## Sr5Ca3Mn5Ti3O24 (P1)
r²SCAN+U results
Pugh's ductility index (B/G): 1.84
longitudinal sound velocity: 7.94 km s⁻¹
transverse speed of sound: 4.45 km s⁻¹
average sound speed v_avg: 4.95 km s⁻¹
Debye temperature: 661 K
κ_ph,min: 1.9 W/(m·K)

## Sc3Ni2In4 (P-6, no. 174)
r2SCAN results
remark: metallic, and in good metals electrons carry most of the heat
Pugh's ductility index (B/G): 1.63
longitudinal sound velocity: 4.94 km s⁻¹
transverse speed of sound: 2.87 km s⁻¹
average sound speed v_avg: 3.18 km s⁻¹
Debye temperature: 354 K
κ_ph,min: 0.83 W/(m·K)

## MnRhSnO6 (P42nm)
r²SCAN+U results
Pugh's ductility index (B/G): 2.36
longitudinal sound velocity: 7.46 km s⁻¹
transverse speed of sound: 3.88 km s⁻¹
average sound speed v_avg: 4.34 km s⁻¹
Debye temperature: 588 K
κ_ph,min: 1.8 W/(m·K)

## Eu2ZnP2 (Cmc21)
r2SCAN results
Pugh's ductility index (B/G): 1.75
longitudinal sound velocity: 3.98 km s⁻¹
transverse speed of sound: 2.26 km s⁻¹
average sound speed v_avg: 2.52 km s⁻¹
Debye temperature: 262 K
κ_ph,min: 0.58 W/(m·K)

## La8SiSb5 (I-4, no. 82)
r²SCAN+rVV10 results
remark: metallic, and in good metals electrons carry most of the heat
Pugh's ductility index (B/G): 1.99
longitudinal sound velocity: 3.87 km s⁻¹
transverse speed of sound: 2.13 km s⁻¹
average sound speed v_avg: 2.37 km s⁻¹
Debye temperature: 223 K
κ_ph,min: 0.45 W/(m·K)

## ScHfZr2P4 (P2/m, no. 10)
r2SCAN results
remark: metallic, and in good metals electrons carry most of the heat
Pugh's ductility index (B/G): 1.65
longitudinal sound velocity: 6.36 km s⁻¹
transverse speed of sound: 3.68 km s⁻¹
average sound speed v_avg: 4.09 km s⁻¹
Debye temperature: 462 K
κ_ph,min: 1.1 W/(m·K)

## C6H8GdNO9S (P-1, no. 2)
r²SCAN+rVV10 results
Pugh's ductility index (B/G): 2.17
longitudinal sound velocity: 3.90 km s⁻¹
transverse speed of sound: 2.08 km s⁻¹
average sound speed v_avg: 2.32 km s⁻¹
Debye temperature: 315 K
κ_ph,min: 0.93 W/(m·K)

## SrAu2GeSe2S2 (C2)
r²SCAN+rVV10 results
Pugh's ductility index (B/G): 4.58
longitudinal sound velocity: 2.58 km s⁻¹
transverse speed of sound: 1.06 km s⁻¹
average sound speed v_avg: 1.20 km s⁻¹
Debye temperature: 122 K
κ_ph,min: 0.30 W/(m·K)

## La3Pt3Bi4 (I-43d, no. 220)
r²SCAN+rVV10 results
remark: metallic, and in good metals electrons carry most of the heat
Pugh's ductility index (B/G): 3.23
longitudinal sound velocity: 3.20 km s⁻¹
transverse speed of sound: 1.50 km s⁻¹
average sound speed v_avg: 1.69 km s⁻¹
Debye temperature: 169 K
κ_ph,min: 0.39 W/(m·K)
lab value: Debye temperature 175 K (cubic I-43d, calorimetric, specific heat)

## LaY3O6 (Ia-3, no. 206)
r2SCAN results
Pugh's ductility index (B/G): 2.42
longitudinal sound velocity: 6.47 km s⁻¹
transverse speed of sound: 3.34 km s⁻¹
average sound speed v_avg: 3.74 km s⁻¹
Debye temperature: 444 K
κ_ph,min: 1.2 W/(m·K)

## RbCrUO6(OH)·H2O (P2_1/c, no. 14)
r2SCAN results
Pugh's ductility index (B/G): 1.84
longitudinal sound velocity: 2.82 km s⁻¹
transverse speed of sound: 1.58 km s⁻¹
average sound speed v_avg: 1.76 km s⁻¹
Debye temperature: 215 K
κ_ph,min: 0.56 W/(m·K)

## SrY2IrO6 (P2_1/c, no. 14)
r2SCAN results
Pugh's ductility index (B/G): 2.34
longitudinal sound velocity: 5.35 km s⁻¹
transverse speed of sound: 2.79 km s⁻¹
average sound speed v_avg: 3.12 km s⁻¹
Debye temperature: 388 K
κ_ph,min: 1.1 W/(m·K)

## Co2Ni9Zn (P4/mmm, no. 123)
r2SCAN results
remark: metallic, and in good metals electrons carry most of the heat
Pugh's ductility index (B/G): 2.16
longitudinal sound velocity: 6.05 km s⁻¹
transverse speed of sound: 3.24 km s⁻¹
average sound speed v_avg: 3.62 km s⁻¹
Debye temperature: 488 K
κ_ph,min: 1.4 W/(m·K)

## UNi4Sn (F-43m, no. 216)
r2SCAN results
remark: metallic, and in good metals electrons carry most of the heat
Pugh's ductility index (B/G): 3.28
longitudinal sound velocity: 4.43 km s⁻¹
transverse speed of sound: 2.06 km s⁻¹
average sound speed v_avg: 2.32 km s⁻¹
Debye temperature: 284 K
κ_ph,min: 0.81 W/(m·K)

## Mn4SnO8 (C2/m, no. 12)
r²SCAN+U results
Pugh's ductility index (B/G): 1.44
longitudinal sound velocity: 5.45 km s⁻¹
transverse speed of sound: 3.27 km s⁻¹
average sound speed v_avg: 3.62 km s⁻¹
Debye temperature: 468 K
κ_ph,min: 1.3 W/(m·K)

## FePd2Pt2 (I4/mmm)
r2SCAN results
remark: metallic, and in good metals electrons carry most of the heat
Pugh's ductility index (B/G): 2.89
longitudinal sound velocity: 4.53 km s⁻¹
transverse speed of sound: 2.20 km s⁻¹
average sound speed v_avg: 2.48 km s⁻¹
Debye temperature: 302 K
κ_ph,min: 0.83 W/(m·K)

## NbCoIrGa (I-4m2, no. 119)
r2SCAN results
remark: metallic, and in good metals electrons carry most of the heat
Pugh's ductility index (B/G): 2.87
longitudinal sound velocity: 5.36 km s⁻¹
transverse speed of sound: 2.62 km s⁻¹
average sound speed v_avg: 2.94 km s⁻¹
Debye temperature: 363 K
κ_ph,min: 1.0 W/(m·K)

## Sc4AlC2S (P-6m2)
r2SCAN results
remark: metallic, and in good metals electrons carry most of the heat
Pugh's ductility index (B/G): 1.45
longitudinal sound velocity: 7.90 km s⁻¹
transverse speed of sound: 4.74 km s⁻¹
average sound speed v_avg: 5.24 km s⁻¹
Debye temperature: 611 K
κ_ph,min: 1.5 W/(m·K)

## K2Ba3Cu2Sb2S10 (C2/m, no. 12)
r²SCAN+rVV10 results
Pugh's ductility index (B/G): 2.20
longitudinal sound velocity: 3.69 km s⁻¹
transverse speed of sound: 1.96 km s⁻¹
average sound speed v_avg: 2.19 km s⁻¹
Debye temperature: 223 K
κ_ph,min: 0.49 W/(m·K)

## Na2Mn(SO4)2 (C2/c, no. 15)
r²SCAN+U results
Pugh's ductility index (B/G): 1.69
longitudinal sound velocity: 5.16 km s⁻¹
transverse speed of sound: 2.97 km s⁻¹
average sound speed v_avg: 3.29 km s⁻¹
Debye temperature: 426 K
κ_ph,min: 1.2 W/(m·K)

## cesium hexaiodostannate double perovskite
r²SCAN+rVV10 results
Pugh's ductility index (B/G): 1.90
longitudinal sound velocity: 2.22 km s⁻¹
transverse speed of sound: 1.23 km s⁻¹
average sound speed v_avg: 1.37 km s⁻¹
Debye temperature: 116 K
κ_ph,min: 0.21 W/(m·K)
lab value: mean speed of sound 1.158 km/s

## FeGa2Se4 (P-42m, no. 111)
r2SCAN results
Pugh's ductility index (B/G): 1.79
longitudinal sound velocity: 4.06 km s⁻¹
transverse speed of sound: 2.30 km s⁻¹
average sound speed v_avg: 2.55 km s⁻¹
Debye temperature: 263 K
κ_ph,min: 0.57 W/(m·K)

## TiGa3 (I4/mmm, no. 139)
r2SCAN results
Pugh's ductility index (B/G): 1.43
longitudinal sound velocity: 5.58 km s⁻¹
transverse speed of sound: 3.36 km s⁻¹
average sound speed v_avg: 3.72 km s⁻¹
Debye temperature: 445 K
κ_ph,min: 1.1 W/(m·K)

## Ca2MoO4 (Pbca, no. 61)
r²SCAN+U results
Pugh's ductility index (B/G): 2.44
longitudinal sound velocity: 7.14 km s⁻¹
transverse speed of sound: 3.67 km s⁻¹
average sound speed v_avg: 4.11 km s⁻¹
Debye temperature: 518 K
κ_ph,min: 1.4 W/(m·K)

## Sc3Cu3Bi4 (I-43d, no. 220)
r2SCAN results
Pugh's ductility index (B/G): 1.98
longitudinal sound velocity: 3.79 km s⁻¹
transverse speed of sound: 2.08 km s⁻¹
average sound speed v_avg: 2.32 km s⁻¹
Debye temperature: 248 K
κ_ph,min: 0.57 W/(m·K)

## Ni2RuRh (I-4m2, no. 119)
r2SCAN results
remark: metallic, and in good metals electrons carry most of the heat
Pugh's ductility index (B/G): 2.04
longitudinal sound velocity: 6.39 km s⁻¹
transverse speed of sound: 3.48 km s⁻¹
average sound speed v_avg: 3.88 km s⁻¹
Debye temperature: 504 K
κ_ph,min: 1.4 W/(m·K)

## CuIn2SeS3 (P1, no. 1)
r2SCAN results
Pugh's ductility index (B/G): 3.05
longitudinal sound velocity: 3.39 km s⁻¹
transverse speed of sound: 1.62 km s⁻¹
average sound speed v_avg: 1.82 km s⁻¹
Debye temperature: 187 K
κ_ph,min: 0.44 W/(m·K)

## Zr-umbite (K2ZrSi3O9·H2O)
r2SCAN results
Pugh's ductility index (B/G): 1.35
longitudinal sound velocity: 5.79 km s⁻¹
transverse speed of sound: 3.54 km s⁻¹
average sound speed v_avg: 3.91 km s⁻¹
Debye temperature: 486 K
κ_ph,min: 1.3 W/(m·K)

## SrAlAs (Pnma, no. 62)
r²SCAN+rVV10 results
remark: metallic, and in good metals electrons carry most of the heat
Pugh's ductility index (B/G): 1.49
longitudinal sound velocity: 4.93 km s⁻¹
transverse speed of sound: 2.93 km s⁻¹
average sound speed v_avg: 3.25 km s⁻¹
Debye temperature: 327 K
κ_ph,min: 0.69 W/(m·K)

## SbSe2 (P-3m1, no. 164)
r²SCAN+rVV10 results
remark: metallic, and in good metals electrons carry most of the heat
Pugh's ductility index (B/G): 2.56
longitudinal sound velocity: 2.91 km s⁻¹
transverse speed of sound: 1.47 km s⁻¹
average sound speed v_avg: 1.65 km s⁻¹
Debye temperature: 165 K
κ_ph,min: 0.37 W/(m·K)

## Sc4ZrIn3 (I4/mmm)
r2SCAN results
remark: metallic, and in good metals electrons carry most of the heat
Pugh's ductility index (B/G): 2.16
longitudinal sound velocity: 4.61 km s⁻¹
transverse speed of sound: 2.47 km s⁻¹
average sound speed v_avg: 2.75 km s⁻¹
Debye temperature: 290 K
κ_ph,min: 0.67 W/(m·K)

## Sc3Pd2In4 (P-6, no. 174)
r2SCAN results
remark: metallic, and in good metals electrons carry most of the heat
Pugh's ductility index (B/G): 1.81
longitudinal sound velocity: 4.68 km s⁻¹
transverse speed of sound: 2.64 km s⁻¹
average sound speed v_avg: 2.94 km s⁻¹
Debye temperature: 320 K
κ_ph,min: 0.74 W/(m·K)